Simulation summary

an estimate of Ce³⁺'s light (PBEsol ΔSCF and a learned potential's force constants, scaled to measurement) predicts that tetragonal Li4La2BeSiO8 (#111) has an estimated Eem (Ce³⁺, 5d→4f) of 2.75 eV.